| formula | symmetry | theory | volume [A^3/atom] | measured |
|---|---|---|---|---|
| TaW$_6$Nb | P4/mmm | vdW-DF3-opt1 | 16.2 | - |
| DyZn$_5$ | P6/mmm | r²SCAN+rVV10 | 16.2 | volume 17.75 Å³/atom (diffraction) |
| W$_3$SiN$_5$ | P$\bar{3}$ | r²SCAN+rVV10 | 10.3 | - |
| MgIn$_2$Al$_6$As$_8$Te | Cmc2$_1$ | r²SCAN | 25.0 | - |